First-principles data

According to PBEsol+DMFT, PtSnVS₆ (P3m1) has a coefficient of the T-linear term in the electronic heat capacity of 42.516 mJ/(mol K²).
At the PBEsol+DMFT level, CuMo₂Al₃ (P4/mmm) shows a coefficient of the T-linear term in the electronic heat capacity of 9.954 mJ/(mol K²).
At the PBEsol+DMFT level, Pd₂TiMg (Fm3̄m) shows a coefficient of the T-linear term in the electronic heat capacity of 9.544 mJ/(mol K²).
At the PBEsol+DMFT level, MnNb₅ (Cmmm) shows a coefficient of the T-linear term in the electronic heat capacity of 15.702 mJ/(mol K²).
According to PBEsol+DMFT, MoC (P6₃/mmc) (on the lattice of MoN) has a coefficient of the T-linear term in the electronic heat capacity of 2.078 mJ/(mol K²). Measurements on unstrained MoC (phase not stated) find a Sommerfeld coefficient of 4.4 mJ/(mol K²) (nearly stoichiometric, composition closest to 1:1).
According to PBEsol+DMFT, TaTi₅Sb₂ (P4̄m2) (-2% uniaxial strain along [001]) has a coefficient of the T-linear term in the electronic heat capacity of 39.936 mJ/(mol K²).
According to PBEsol+DMFT, Cu₂CoSc₃ (P4/mmm) has a coefficient of the T-linear term in the electronic heat capacity of 15.174 mJ/(mol K²).
At the PBEsol+DMFT level, W₃Ti₅C₂N₂ (C2) shows a coefficient of the T-linear term in the electronic heat capacity of 19.44 mJ/(mol K²).
According to PBEsol+DMFT, PdIrCo₂ (P2₁/m) has a coefficient of the T-linear term in the electronic heat capacity of 59.88 mJ/(mol K²).
At the PBEsol+DMFT level, Ni₂GeSb (P6̄m2) shows a coefficient of the T-linear term in the electronic heat capacity of 6.304 mJ/(mol K²).
At the PBEsol+DMFT level, CuV₃Ti₂ (R3̄m) shows a coefficient of the T-linear term in the electronic heat capacity of 21.312 mJ/(mol K²).
At the PBEsol+DMFT level, α-VSr₂O₄ (I4/mmm) (+1.5% biaxial strain in the (001) plane, other dimensions held) shows a coefficient of the T-linear term in the electronic heat capacity of 37.849 mJ/(mol K²).
At the PBEsol+DMFT level, a (110) film of Ti2CO (about 8 Å thick, with Ni for the outermost Ti) shows a coefficient of the T-linear term in the electronic heat capacity of 9.972 mJ/(mol K²).
At the PBEsol+DMFT level, GaNiTa (P6̄2m) shows a coefficient of the T-linear term in the electronic heat capacity of 3.954 mJ/(mol K²).
According to PBEsol+DMFT, CsCl-type CoSi (Pm3̄m) has a coefficient of the T-linear term in the electronic heat capacity of 6.508 mJ/(mol K²). In the lab, CoSi (P213) shows a Sommerfeld coefficient of 1 mJ/(mol K²) (at a low temperature, from the heat capacity, on a single crystal).
According to PBEsol+DMFT, GaCdTiMg (Pmmm) has a coefficient of the T-linear term in the electronic heat capacity of 5.980 mJ/(mol K²).
According to PBEsol+DMFT, a NiMgSi(100) slab (P4/nmm) (7.7 Å film) has a coefficient of the T-linear term in the electronic heat capacity of 3.456 mJ/(mol K²).
At the PBEsol+DMFT level, BiNiIn₂AgSb (C2) shows a coefficient of the T-linear term in the electronic heat capacity of 7.680 mJ/(mol K²).
At the PBEsol+DMFT level, GaFe₃Si₂ (P6/mmm) (+1.6% biaxial strain in the (0001) plane) shows a coefficient of the T-linear term in the electronic heat capacity of 98.28 mJ/(mol K²).
According to PBEsol+DMFT, NiSiP₂ (P4̄m2) (-0.5% biaxial strain in the (001) plane) has a coefficient of the T-linear term in the electronic heat capacity of 4.452 mJ/(mol K²).
At the PBEsol+DMFT level, an AlPtCoIr(110) slab (P4mm) (3.9 Å film) shows a coefficient of the T-linear term in the electronic heat capacity of 140.28 mJ/(mol K²).
At the PBEsol+DMFT level, Ni₂GeS₄ (Fd3̄m) (+3% biaxial strain in the (001) plane) shows a coefficient of the T-linear term in the electronic heat capacity of 23.303 mJ/(mol K²).
According to PBEsol+DMFT, PdNiZr₄P₂ (Pm) has a coefficient of the T-linear term in the electronic heat capacity of 12.648 mJ/(mol K²).
According to PBEsol+DMFT, RuCr₄ (I4/m) has a coefficient of the T-linear term in the electronic heat capacity of 19.075 mJ/(mol K²).
According to PBEsol+DMFT, Ti5Sn (Cmmm) has a coefficient of the T-linear term in the electronic heat capacity of 17.184 mJ/(mol K²).
According to PBEsol+DMFT, Ti4InN2S (P-6m2) has a coefficient of the T-linear term in the electronic heat capacity of 11.752 mJ/(mol K²).
At the PBEsol+DMFT level, Fe₂GdSi₂ (I4/mmm) shows a coefficient of the T-linear term in the electronic heat capacity of 13.630 mJ/(mol K²).
At the PBEsol+DMFT level, ZnTiMg (P4/nmm) shows a coefficient of the T-linear term in the electronic heat capacity of 5.487 mJ/(mol K²).
At the PBEsol+DMFT level, a Ti₃CN₂(001) slab (P4/nmm) (12.7 Å film) shows a coefficient of the T-linear term in the electronic heat capacity of 5.844 mJ/(mol K²).
At the PBEsol+DMFT level, a Fe₂HfGe(110) slab (Fm3̄m) (4.2 Å film) shows a coefficient of the T-linear term in the electronic heat capacity of 35.808 mJ/(mol K²).
According to PBEsol+DMFT, CuRhHfSi₂ (F222) has a coefficient of the T-linear term in the electronic heat capacity of 5.815 mJ/(mol K²).
According to PBEsol+DMFT, a CoZrGe(001) slab (P4/nmm) (6.4 Å film) has a coefficient of the T-linear term in the electronic heat capacity of 11.502 mJ/(mol K²).